Task: estimate the r2SCAN result for ScCo2RuB (P4/mmm).
Answer: unscreened Drude plasma frequency ħω_p 2.68 eV, minimum unscreened plasma energy over polarizations 2.56 eV, lowest plasmon frequency 14.83 eV, solar-weighted absorptance of an optically thick sample 46 %, daylight transmission at 10 nm thickness 17 % and spectral width of the hyperbolic regime 0.00 eV

Q: What does r²SCAN with HSE06 band edges give for an Al-on-Sn substitution (AlSn) in orthorhombic HfSnO4 (No. 65) (in the growth environment that most promotes this defect)?
A: The ΔHf (EF = E_VBM + Eg/2) is 1.13 eV.

Q: What does r²SCAN+rVV10 give for orthorhombic lithium dimolybdate (Li2Mo2O7) (No. 36)?
A: The compression modulus is 49 GPa.

Task: estimate the r2SCAN result for monoclinic ScAu4In (No. 12) (remark: metallic, and in good metals electrons carry most of the heat).
Answer: Pugh's ratio B/G 3.61, speed of sound (longitudinal) 3.36 km s⁻¹, sound velocity vT (shear mode) 1.51 km s⁻¹, vm 1.71 km s⁻¹, Debye temperature 191 K and κL,min 0.50 W/mK

Q: What does HSE06 give for Ag3AsO4 (P-43n)?
A: The computed smallest direct gap is 1.45 eV, the mass per unit volume is 6.48 g cm⁻³ and the energy above the convex hull of competing phases is -90 meV per atom.
When it is measured, the band gap is 1.6 eV (powder) and the density is 6.657 g/cm³ (298 K).

Task: estimate the r2SCAN result for trigonal NaIrAsO6 (No. 163).
Answer: closest As–O contact distance 1.84 Å, closest Ir–O contact distance 1.93 Å and closest Na–O contact distance 2.40 Å

Q: What does evGW@r²SCAN give for β-indium monoselenide (No. 194) (under uniaxial strain of -2% in the [0001] direction)?
A: The computed min. direct gap is 1.332 eV.
Experiment gives InSe (P63/mmc) a band gap of 1.34 eV (as the energy of the lowest free exciton, at 17 K, by optical absorption, on a single crystal).

Task: estimate the r2SCAN result for rhombohedral Ti4V2Mo (No. 166).
Answer: ρλ product along the least favorable axis 20.1 ×10⁻¹⁶ Ω m²